Computed values

r²SCAN run on NdNiGe3 (space group I4mm) finished: volume = 18.4 Å³ per atom
PET-OMAD-S (machine-learned potential) run on w-BN (space group P63mc), at 4 GPa finished: volume = 5.8 Å³ per atom; vs experiment: BN (F-43m) at ambient pressure: volume 5.91 Å³/atom (diffraction)
PBE run on antifluorite lithium selenide, +2% uniaxial strain along [111] finished: volume = 18.4 Å³ per atom; vs experiment: unstrained Li2Se (Fm-3m): volume 18.05 Å³/atom (diffraction)
r²SCAN run on tetragonal Au₁₂Na₅ (space group I4̄m2, no. 119) finished: volume = 21.1 Å³ per atom